Computed values

Calculations on Na2Ag2MgTe3 [P6_3mc, No. 186] with PBE yield a volume per atom of 28.4 Å³ per atom. Calculations on Zr6NiTe2 [P-62m, No. 189] with r2SCAN yield a volume per atom of 21.3 Å³ per atom. With r2SCAN+rVV10, we obtain for Cs2CuO3 [P-1] a volume per atom of 23.1 Å³ per atom. Calculations on rock-salt SrS with CHGNet 0.3.0 (machine-learned potential) yield a volume per atom of 27.9 Å³ per atom. Measurements on SrS (Fm-3m) find a volume of 27.26 Å³/atom (diffraction).